At the PBEsol level, rock-salt titanium carbide (Fm3̄m) shows a lattice parameter a of 4.293 Å, a density ρ of 5.026 g/cc, a mean NN distance of 2.147 Å and an average nearest-neighbor distance around C (CN = 6) of 2.147 Å. Experimentally, it has a = 4.33 Å (NaCl type, powder, ball-milled 5 h, nominal composition Ti55C45, XRD) and a density of 4.94 g/cm³ (fcc).
At the PBE level, a 2D sheet of titanium tin sulfide (TiSn₂S₆) shows a lattice parameter a of 3.603 Å, a b lattice parameter of 18.97 Å, a mean NN distance of 2.516 Å and a vertical height h between the lowest and highest atoms of 2.970 Å.
At the PBE+D3(BJ) level, VSn2S6 (P-3m1) (-2% biaxial strain in the (0001) plane) shows a lattice parameter a of 3.479 Å, a unit-cell parameter c of 17.30 Å, a density ρ of 4.402 g/cc, a mean NN distance of 2.492 Å, a distance from sulfur to the closest atom in its first coordination shell of 2.409 Å and a d_max from S to its first coordination shell of 2.534 Å.
According to PBEsol, GaAlP2 (P-4m2) has a lattice parameter a of 3.856 Å, a unit-cell parameter c of 5.448 Å, a density ρ of 3.252 g/cc and a mean NN distance of 2.361 Å.
At the r2SCAN level, cubic mercury telluride (F4̄3m) (external pressure of 8 GPa) shows a lattice parameter a of 6.278 Å, a density ρ of 8.810 g/cc, a mean NN distance of 2.718 Å, a distance from mercury to the closest atom in its first coordination shell of 2.718 Å, a d_max from Hg to its first coordination shell of 2.718 Å and a volume strain εV of -13.06 %. Measurements on HgTe (F-43m) at ambient pressure find a density of 8.079 g/cm³ (single crystal, 290 K). Measurements on HgTe (sphalerite, F-43m) at ambient pressure find a = 6.46 Å (298 K).
At the PBE+D3(BJ) level, a 2D sheet of indium monotelluride (double layer, interlayer rotation 180°, Te at the In top site) shows a lattice parameter a of 4.293 Å, a mean NN distance of 2.815 Å, a vertical height h between the lowest and highest atoms of 14.38 Å and a centre-to-centre interlayer spacing of 8.788 Å.
According to PBEsol, A15 Nb3Sn (Pm-3n) has a lattice parameter a of 5.255 Å, a density ρ of 9.093 g/cc, a mean NN distance of 2.705 Å and an average nearest-neighbor distance around Sn (CN = 12) of 2.938 Å. Experimentally, Nb3Sn (Pm-3n) has a = 5.291 Å (Cr3Si type) and a density of 8.91 g/cm³ (x-ray lattice parameters).
At the PBEsol level, zinc-blende cadmium selenide (+2.4% isotropic strain within the (111) plane) shows a lattice parameter a of 6.145 Å, a density ρ of 5.485 g/cc, a mean NN distance of 2.645 Å, a distance from cadmium to the closest atom in its first coordination shell of 2.645 Å, a d_max from Cd to its first coordination shell of 2.667 Å and an εzz (z normal to the (111) plane) of -2.137 %. When unstrained CdSe (sphalerite, F-43m) is measured, a = 6.05 Å (298 K). When unstrained CdSe (zinc blende, F-43m) is measured, the density is 5.66 g/cm³.
At the PBEsol level, ThCr2Si2-type BaPd₂As₂ shows a lattice parameter a of 4.445 Å, a unit-cell parameter c of 10.41 Å, a density ρ of 8.071 g/cc and a mean NN distance of 2.724 Å. As measured, it has a = 4.489, c = 10.322 Å (ThCr2Si2-type tetragonal, single crystal, 300 K, powder X-ray diffraction).
According to PBE, intermetallic Y₂PtZn (P4/mmm) has a lattice parameter a of 3.554 Å, a unit-cell parameter c of 7.021 Å, a density ρ of 8.209 g/cc, a mean NN distance of 3.044 Å, a distance from zinc to the closest atom in its first coordination shell of 3.109 Å and a d_max from Zn to its first coordination shell of 3.109 Å.
According to PBEsol, SnSi₂O₆ (C2/c) (+1% isotropic strain within the (100) plane) has a lattice parameter a of 9.687 Å, a b lattice parameter of 9.031 Å, a unit-cell parameter c of 5.431 Å, a density ρ of 4.027 g/cc, a mean NN distance of 1.670 Å and a distance from oxygen to the closest atom in its first coordination shell of 1.609 Å.
At the PBEsol level, tetragonal barium titanate (P4mm) shows a lattice parameter a of 3.955 Å and a unit-cell parameter c of 4.044 Å. In experiments on it, a = 4, c = 4.03 Å (tetragonal perovskite (E2_1)).
According to r2SCAN, scandium indium nitride (Sc₅InN₆) (Cmmm) has a lattice parameter a of 4.537 Å, a b lattice parameter of 13.63 Å, a unit-cell parameter c of 4.536 Å, a density ρ of 5.017 g/cc, a mean NN distance of 2.241 Å and a distance from indium to the closest atom in its first coordination shell of 2.268 Å.
At the LDA level, molybdenum nickel boride (Immm) shows a lattice parameter a of 3.148 Å, a b lattice parameter of 4.491 Å, a unit-cell parameter c of 7.003 Å, a density ρ of 9.131 g/cc, a mean NN distance of 2.062 Å and a closest atom–atom distance of 1.827 Å. Experiment gives it a = 3.18, b = 4.55, c = 7.07 Å (diffraction, on the paper's own axes) and a density of 8.836 g/cm³.
At the PBEsol level, Ca2PI (R-3m) shows a lattice parameter a of 4.248 Å, a unit-cell parameter c of 21.99 Å, a density ρ of 3.451 g/cc and a mean NN distance of 2.953 Å. When it is measured, a = 4.31 Å.
According to PBEsol, hcp magnesium (P6₃/mmc) (+0.5% isotropic strain within the (0001) plane) has a lattice parameter a of 3.198 Å, a unit-cell parameter c of 5.128 Å, a density ρ of 1.778 g/cc, a mean NN distance of 3.159 Å, a distance from magnesium to the closest atom in its first coordination shell of 3.159 Å and a d_max from Mg to its first coordination shell of 3.198 Å. In the lab, unstrained Mg (hcp, P63/mmc) shows a = 3.209, c = 5.21 Å (298 K). In the lab, unstrained Mg (hex, P63/mmc) shows a density of 1.74 g/cm³.
According to PBEsol, hexagonal indium nitride (-1% axial strain in the [0001] direction) has a lattice parameter a of 3.551 Å, a unit-cell parameter c of 5.664 Å, a density ρ of 6.919 g/cc, a mean NN distance of 2.157 Å, a distance from indium to the closest atom in its first coordination shell of 2.157 Å and a d_max from In to its first coordination shell of 2.162 Å. Measurements on unstrained InN (hexagonal, P63mc) find a = 3.548 Å. Measurements on unstrained InN (wurtzite, P63mc) find a density of 6810 kg/m³ (300 K).
According to PBEsol, potassium (Im3̄m) (external pressure of 2 GPa) has a lattice parameter a of 4.709 Å, a density ρ of 1.244 g/cc, a mean NN distance of 4.078 Å, a distance from potassium to the closest atom in its first coordination shell of 4.078 Å, a d_max from K to its first coordination shell of 4.078 Å and a volume strain εV of -26.15 %. In the lab, K (bcc, Im-3m) at ambient pressure shows a = 5.344 Å (298 K). In the lab, K (cubic, Im-3m) at ambient pressure shows a density of 862 kg/m³ (298 K).
At the PBEsol level, wurtzite zinc telluride (-1.2% isotropic strain within the (0001) plane) shows a lattice parameter a of 4.229 Å, a unit-cell parameter c of 7.094 Å, a density ρ of 5.833 g/cc, a mean NN distance of 2.609 Å, a distance from tellurium to the closest atom in its first coordination shell of 2.609 Å and a d_max from Te to its first coordination shell of 2.626 Å. As measured, unstrained ZnTe (F-43m) has a density of 5.636 g/cm³ (300 K). As measured, unstrained ZnTe (hexagonal high-temperature form, P63mc) has a = 4.31, c = 7.09 Å (high-temperature form, above 430 C).
According to PBEsol, bcc rubidium (external pressure of 1.5 GPa) has a lattice parameter a of 5.044 Å, a density ρ of 2.212 g/cc, a mean NN distance of 4.368 Å, a distance from rubidium to the closest atom in its first coordination shell of 4.368 Å, a d_max from Rb to its first coordination shell of 4.368 Å and a volume strain εV of -25.56 %. When Rb (bcc, A2, Im-3m) at ambient pressure is measured, a = 5.7 Å (273 K). When Rb (cubic, Im-3m) at ambient pressure is measured, the density is 1.53 g/cm³.
According to PBEsol, orthorhombic iron disulfide has a lattice parameter a of 4.370 Å, a b lattice parameter of 5.338 Å, a unit-cell parameter c of 3.347 Å, a density ρ of 5.103 g/cc, a mean NN distance of 2.195 Å and a distance from iron to the closest atom in its first coordination shell of 2.195 Å. As measured, FeS2 (Pnnm) has a = 4.445, b = 5.425, c = 3.386 Å (diffraction, on the paper's own axes) and a density of 4.887 g/cm³ (marcasite, printed as specific gravity).
According to rev-vdW-DF2, a Cr substitutional on Pt (Cr_{Pt}) in PtSSe (P3m1) (1 of 9 replaced) has a lattice parameter a of 3.666 Å, a unit-cell parameter c of 4.949 Å, a mean distance between the dopant and its 6 nearest neighbours of 2.441 Å and a change in average atomic volume of -0.173 %.
According to LDA, a 2D sheet of germanium selenide has a lattice parameter a of 3.910 Å, a b lattice parameter of 4.002 Å, a mean NN distance of 2.491 Å, a vertical height h between the lowest and highest atoms of 2.622 Å and an average nearest-neighbor distance around Se (CN = 5) of 2.742 Å.
According to PBEsol, α-quartz silica (+2.4% isotropic strain within the (0001) plane) has a lattice parameter a of 5.078 Å, a unit-cell parameter c of 5.435 Å, a density ρ of 2.466 g/cc, a mean NN distance of 1.622 Å, a distance from silicon to the closest atom in its first coordination shell of 1.622 Å and a d_max from Si to its first coordination shell of 1.624 Å. When unstrained SiO2 (quartz, P3121) is measured, a = 4.913, c = 5.405 Å (298 K). When unstrained SiO2 (α-quartz, P3121) is measured, the density is 2.648 g/cm³.